Calculated properties

With DFT-r2SCAN, we obtain for CaCN2 in R-3m, No. 166 (under 8 GPa) a hole mass (harmonic mean over directions) of 0.788 m_e. With DFT-r2SCAN, we obtain for ScInN2 in P4/nmm, No. 129 a hole mass (harmonic mean over directions) of 0.508 m_e. Calculations on RbLuS2 in R-3m, No. 166 with DFT-PBE yield a hole mass (harmonic mean over directions) of 0.512 m_e. With WC, we obtain for c-ZrO2 (under 10 GPa) a hole mass (harmonic mean over directions) of 0.703 m_e. Calculations on yavapaiite-type BaSnP2O8 (+0.8% strain applied along the [001] axis) with DFT-PBEsol (remark: doubtful) yield a hole mass (harmonic mean over directions) of 2.288 m_e. Calculations on SnSiO4 in I41/amd with RPBE yield a hole mass (harmonic mean over directions) of 2.328 m_e. Calculations on rock salt RbF in Fm-3m, No. 225 (under 1 GPa) with DFT-PBEsol (remark: doubtful) yield a hole mass (harmonic mean over directions) of 2.508 m_e. With DFT-PBEsol, we obtain for Na2HgO2 in I4/mmm, No. 139 ((001) biaxial strain, ε_∥ = -4.5%, ε_⊥ = 0) (remark: doubtful) a hole mass (harmonic mean over directions) of 1.777 m_e. With DFT-r2SCAN, we obtain for In3Al2As5 in Cm, No. 8 a hole mass (harmonic mean over directions) of 0.149 m_e. With DFT-PBE, we obtain for Nowotny–Juza LiZnP (+2.25% strain applied along the [110] axis) a hole mass (harmonic mean over directions) of 0.221 m_e, an energy relative to the unstrained cell of 2.814 meV/atom and a uniaxial stress, positive in tension of 2.618 GPa. Calculations on In3P2As in Imm2, No. 44 with revPBE yield a hole mass (harmonic mean over directions) of 0.103 m_e. With DFT (LDA), we obtain for rock salt SrS in Fm-3m, No. 225 a hole mass (harmonic mean over directions) of 0.472 m_e, a shear modulus (Hill average) of 36.96 GPa, a Young's modulus (Hill average) of 91.58 GPa, an elastic constant C11 of 137.5 GPa and an elastic constant C12 of 18.87 GPa. With DFT-PBE, we obtain for B2NP in P3m1, No. 156 ((0001) plane strained biaxially by +1.5%) a hole mass (harmonic mean over directions) of 0.337 m_e, an energy relative to the unstrained cell of 5.818 meV/atom and a mean in-plane stress, positive in tension of 7.440 GPa. With GLLB-SC, we obtain for B3 ZnO (under 15 GPa) a hole mass (harmonic mean over directions) of 0.646 m_e. In experiments on ZnO (wurtzite, P63mc) at ambient pressure, the hole mass is 0.59 m_e. With PBE+D3(BJ), we obtain for GaAl2B3N6 in Cm, No. 8 (under uniaxial strain of +1.5% in the [010] direction, other dimensions fixed) (remark: doubtful) a hole mass (harmonic mean over directions) of 0.812 m_e. With GFN1-xTB (tight binding), we obtain for WMoSSe3 in P3m1, No. 156 ((0001) biaxial strain, ε_∥ = +3%, ε_⊥ = 0) (remark: doubtful: the gap is so narrow that the bands may be inverted) a hole mass (harmonic mean over directions) of 0.773 m_e. With DFT-PBEsol, we obtain for defect chalcopyrite CdGa2S4 in I-4, No. 82 (under 3 GPa) a hole mass (harmonic mean over directions) of 0.407 m_e, a shear modulus (Hill average) of 24.53 GPa, a Young's modulus (Hill average) of 63.94 GPa, an elastic constant C11 of 74.20 GPa and an elastic constant C12 of 37.77 GPa. Experimentally, CdGa2S4 (I-4) at ambient pressure has a hole mass of 0.59 m_e (single crystal, 10 K, analysis of measured exciton spectra). Calculations on 3C-SiC in F-43m, No. 216 (+2.4% strain applied along the [110] axis) with DFT-PBEsol yield a hole mass (harmonic mean over directions) of 0.489 m_e, an energy relative to the unstrained cell of 7.663 meV/atom and a uniaxial stress, positive in tension of 10.23 GPa. In experiments on unstrained SiC (3C, F-43m), the hole mass is 0.45 m_e. Calculations on defect chalcopyrite HgIn2Te4 in I-4, No. 82 with DFT-r2SCAN yield a hole mass (harmonic mean over directions) of 0.182 m_e. With SCAN, we obtain for orthorhombic BaBr2 (remark: doubtful) a hole mass (harmonic mean over directions) of 1.156 m_e. With DFT-PBEsol, we obtain for ilmenite-type MgSiO3 (remark: doubtful) a hole mass (harmonic mean over directions) of 2.193 m_e. Calculations on B6P in R-3m, No. 166 ((0001) plane strained biaxially by -1.2%) with WC yield a hole mass (harmonic mean over directions) of 0.739 m_e, an energy relative to the unstrained cell of 4.333 meV/atom and a mean in-plane stress, positive in tension of -6.733 GPa. Calculations on ScGa2AlO6 in R3, No. 146 (shear strain of +1.2% between the [11-20] and [1-100] directions) with revPBE (remark: doubtful) yield a hole mass (harmonic mean over directions) of 2.165 m_e. Calculations on cubic perovskite KTaO3 ((001) biaxial strain, ε_∥ = -3.6%, ε_⊥ = 0) with SCAN (remark: doubtful) yield a hole mass (harmonic mean over directions) of 1.402 m_e. With DFT-PBEsol, we obtain for a sheet of Ge2SSe (+1% biaxial strain in its plane) a hole mass (harmonic mean over directions) of 0.207 m_e, an energy relative to the unstrained cell of 1.417 meV/atom and a mean in-plane stress, positive in tension of 0.652 N/m. Calculations on rock-salt NaF in Fm-3m (-3% uniaxial strain along [110]) with DFT-PBE yield a hole mass (harmonic mean over directions) of 2.422 m_e, an energy relative to the unstrained cell of 2.630 meV/atom and a uniaxial stress, positive in tension of -2.212 GPa. With PBE+D3(BJ), we obtain for Mg2ZnO3 in I4/mmm, No. 139 ((001) plane strained biaxially by +2.25%) a hole mass (harmonic mean over directions) of 0.908 m_e, an energy relative to the unstrained cell of 8.120 meV/atom and a mean in-plane stress, positive in tension of 5.979 GPa. Calculations on Sr2ZnN2 in I4/mmm, No. 139 ((001) plane strained biaxially by +1.5%) with TASK (remark: doubtful) yield a hole mass (harmonic mean over directions) of 0.893 m_e. Calculations on Ba3Ti2SnO9 in Pmm2, No. 25 with DFT-r2SCAN (remark: doubtful) yield a hole mass (harmonic mean over directions) of 1.218 m_e. With rSCAN, we obtain for HfTiO4 in Pmmm, No. 47 (under uniaxial strain of +1.5% in the [010] direction, other dimensions fixed) a hole mass (harmonic mean over directions) of 2.253 m_e, an energy relative to the unstrained cell of 3.492 meV/atom and a uniaxial stress, positive in tension of 6.840 GPa. Calculations on β-NaN3 (+3% strain applied along the [11-20] axis) with DFT-r2SCAN (remark: doubtful: the cells may differ in a second way, such as a distortion that only some of them made, so their differences needn't come from the stated change) yield a hole mass (harmonic mean over directions) of 2.316 m_e, an energy relative to the unstrained cell of -0.987 meV/atom and a uniaxial stress, positive in tension of 0.490 GPa. With DFT-PBE, we obtain for Ba3Mg2HgB3O9F3 in R3, No. 146 a hole mass (harmonic mean over directions) of 2.761 m_e.